Calculated properties

crystal	space group	system	method	remark	result	experiment
WMoN	Imma, No. 74	-	PBEsol+DMFT	-	largest lasting moment of a d shell in the paramagnet 0.055 μB; largest instantaneous moment of a d shell 1.733 μB; mass enhancement of the quasiparticles 1.087	-
AgAl5Se8	P-42m, No. 111	-	r²SCAN+rVV10 shifted to the HSE06 gap	-	theoretical onset above band gap 0.43 eV; onset of direct absorption at 10 per μm 4.17 eV; direct absorption at 589 nm 0.00 per μm; efficiency of an ideal solar cell 0.5 μm thick by direct absorption 7.4 %	-
Y2ScZn	P4mm, No. 99	-	HSE06 hybrid DFT	-	lowest optical phonon at the zone centre (negative if imaginary) 97.88 cm⁻¹	-
CaFe2Si2	I4/mmm, No. 139	(105) surface	r2SCAN meta-GGA	-	surface energy 1.48 J/m²	-
Tl2LaCeSe4	P2/m	-	r²SCAN+rVV10 shifted to the HSE06 gap	-	refractive index at long wavelengths 2.49; electronic permittivity 6.22; refractive index at 589 nm 2.64; birefringence at long wavelengths 0.005; birefringence at 589 nm 0.005; onset of direct absorption at 1 per μm 3.61 eV	-
melt-quenched amorphous Hf0.66Ba0.18Al0.16O1.74	-	-	r²SCAN+rVV10	a learned potential made the glass	electronic dielectric constant 3.84; static dielectric constant 17.0	-
LaYRh2In4	Amm2, No. 38	-	r2SCAN meta-GGA	-	colour CIELAB (L*) 75; colour CIELAB (a*) 3; colour CIELAB (b*) -3; colour CIELAB (C*) 4	-
SnSb2Te4	P63mc, No. 186	(21-30) surface	r²SCAN+rVV10	-	surface energy 0.43 J/m²	-
Cu3TiCl2F6	P-1	-	r²SCAN+U	-	volume 17.5 Å³ per atom	-
RbGd2CuSe4	Cmcm, No. 63	-	r²SCAN+rVV10	-	mean spins with what they induce (Gd) 7 μB	-
Al0.8Ta0.2O1.46N0.16 on top of GaN	-	-	r²SCAN with hybrid band edges	a learned potential made the glass	hole barrier 0.921 eV	-
Hf2GaN	R-3m, No. 166	substitutional Pb impurity at the Hf site (Pb_{Hf}), 1 in 14	optB88-vdW	-	density of states within about 0.4 eV of the Fermi level 0.366 states/eV per atom	-
V2Cr4C3N3	P3m1, No. 156	-	DFT (PBEsol)	-	lowest optical phonon at the zone centre (negative if imaginary) 131.1 cm⁻¹	-
Pt2Zn	Pnma, No. 62	-	r2SCAN meta-GGA	-	states at the Fermi level 0.48 per eV per atom	-
Fr2ZrH6	P-3m1, No. 164	-	RS-DDH	-	theoretical band gap 3.48 eV	-
LiH(100)/Si(100) heterojunction, fit 3	-	-	r²SCAN+rVV10 with HSE06 band edges	-	valence offset (film less substrate) -2.03 eV; conduction offset (film less substrate) 0.816 eV	-
Pt2Si	I4/mmm	-1% uniaxial strain along [001]	r2SCAN meta-GGA	-	lowest optical phonon at the zone centre (negative if imaginary) 142.8 cm⁻¹; resistivity from phonons at 300 K (in the basal plane) 4.783 μΩ cm; resistivity from phonons at 300 K (along c) 3.492 μΩ cm; electron-phonon coupling constant λ 0.278; electrons' mean free path at 300 K 35.99 nm	Pt2Si (I4/mmm): resistivity 35.2 μΩ cm (film, 295 K, four-point probe)
BaZnAsO	P-3m1, No. 164	-	r2SCAN meta-GGA	-	mean Bader basin volume (Ba) 25.7 Å³; mean Bader basin volume (Zn) 15.8 Å³; mean Bader basin volume (As) 29.1 Å³; mean Bader basin volume (O) 16.6 Å³	-
As2Te3(201)/SrO(100) heterojunction	-	-	r²SCAN+rVV10 with HSE06 band edges	-	valence offset (film less substrate) 0.63 eV; conduction offset (film less substrate) -3.48 eV	-
melt-quenched amorphous Si0.7P0.3O2.15	-	-	r²SCAN with HSE06's shift	a learned potential made the glass	theoretical Tauc gap 7.806 eV; refractive index at 633 nm 1.502	-
HgZn3S2Se2	Pm, No. 6	+3% uniaxial strain along [100], other dimensions held	r2SCAN meta-GGA	without LO-TO splitting	top optical phonon 305 cm⁻¹	-
LaNi2(100)/AlN(11-20) stack	-	-	r²SCAN+rVV10	this method failed a lab check: work of separation	work of separation 2.30 J/m²	-
Ba2Ta5O9	P4/mmm, No. 123	-	r2SCAN meta-GGA	-	states at the Fermi level 0.13 per eV per atom	-
Hg2I4BrCl	P1, No. 1	-	rVV10	-	theoretical band gap 1.47 eV	-